Computed values

[hybrid DFT (HSE06)] ZnCeBa2Se5 (space group No. 36): theoretical least direct gap = 1.72 eV, theoretical band gap with spin-orbit coupling = 1.31 eV, theoretical least direct gap with spin-orbit coupling = 1.57 eV
[r²SCAN+rVV10] orthorhombic CaSc2O4(100)/monoclinic Ga2O3(100) stack: work of separation = 1.11 J/m², shortest distance across = 1.97 Å, interface dipole = -1.55 eV
[r²SCANh] RbSr10SnSb9 (space group Iba2): theoretical least direct gap = 1.33 eV, density = 4.90 g/cm³, energy above competing phases = 10 meV/atom
[hybrid DFT (HSE06)] Cs3SbO3 (space group No. 198): electronic permittivity = 3.16, refractive index = 1.78, birefringence = 0.000, reflectance below the gap = 0.078, electronic polarisability = 18.7 Å³ per formula unit
[DFT (r2SCAN)] Sr6CaSnB6O18(10-11) slab (space group No. 148), O termination above B and, on the other side, Sr termination above 2 O: mean surface energy = 1.04 J/m², filled surface states above valence top = 0.66 eV, empty surface states below conduction bottom = 0.58 eV, mean tensile surface stress averaged over directions = 0.0 N/m
[DFT (r2SCAN)] Sr2Ir3Sn (space group R-3m): states at the Fermi level = 0.61 per eV per atom
[DFT (r2SCAN)] WLa2O6 (space group No. 15): bulk over shear modulus = 2.17, longitudinal sound speed = 4.97 km/s, transverse sound speed = 2.65 km/s, mean sound speed = 2.97 km/s, Debye temperature = 360 K, minimum lattice thermal conductivity = 0.95 W/(m K)
[r²SCAN+rVV10] Ga8Sn3Te17 (space group P4): formation energy = -0.3 eV/atom
[r²SCAN+rVV10] Pm-3m FeNi3(111) on R-3m GeSb2Te4(0001): shortest distance across = 2.57 Å
[DFT (r2SCAN)] AlGa4As5 (space group No. 82), Pb_Al, site fraction 1/4: lattice constant a = 9.029 Å, lattice constant c = 5.721 Å, mean distance from the doped site to its 4 nearest neighbours = 2.732 Å, change in volume per atom = 2.473 %
[hybrid DFT (HSE06)] Sn2OF5(11-1) slab (space group No. 12), F termination above F, F, Sn and F, from the bulk band edges: surface ionization energy = 9.7 eV
[r²SCAN+U] Cu3LuBa2O6 (space group No. 123): largest spin moment within a sphere = 0.59 μB
[r²SCAN+rVV10] C14H18F2N6O6 (space group P-1): energy above hull = 184 meV/atom, cohesive energy = 4.78 eV/atom, density = 1.67 g/cm³
[DFT (r2SCAN)] W2ZrO8 (space group No. 198): cohesive energy with spin-orbit coupling = 6.60 eV/atom
[DFT (r2SCAN)] BiSc8SbTe6 (space group No. 42), [010] axis strained uniaxially by -1%: longest distance from Bi to its first shell of neighbours = 2.977 Å, mean transverse strain = 0.402 %
[r²SCAN+rVV10] InHgAgBr4 (space group No. 12): energy above hull = 78 meV/atom, cohesive energy = 2.42 eV/atom, density = 5.70 g/cm³, formation energy with spin-orbit coupling = -0.628 eV/atom
[MACE-MPA-0 (machine-learned potential)] K2Mg2SbBi (space group No. 11): energy relative to the P4mm order = 1.648 meV/atom
[DFT (r2SCAN)] Rh3Sr2As2 (space group No. 12): permittivity at 633 nm (ε1) = 1.1, permittivity at 633 nm (ε2) = 15
[DFT (r2SCAN)] GaHf2N (space group No. 160): density of states within about 0.4 eV of the Fermi level = 0.322 states/eV per atom
[DFT (r2SCAN)] ZnMg2Ca3 (space group No. 123): volume = 29 Å³/atom
[r²SCAN+U] V3O5F (space group No. 4): bulk modulus = 196 GPa
[r²SCAN+U] Sr2TaVO6 (space group I4/m): shear modulus = 97 GPa, Young's modulus = 246 GPa
[DFT (r2SCAN)] InNbO4 (space group Cmmm): bulk modulus = 194 GPa [experiment: InNbO4 (P2/c): bulk modulus 179 GPa (powder, synchrotron X-ray diffraction under pressure)]
[r²SCAN+rVV10] LiH2PO2 (space group No. 12): electron mass within layers = 0.82 m_e, electron density of states mass = 1.6 m_e, effective density of conduction states at 300 K = 5e+19 per cm³, distance to the next conduction band = 0.16 eV, hole mass = 5.0 m_e, hole mass within layers = 4.9 m_e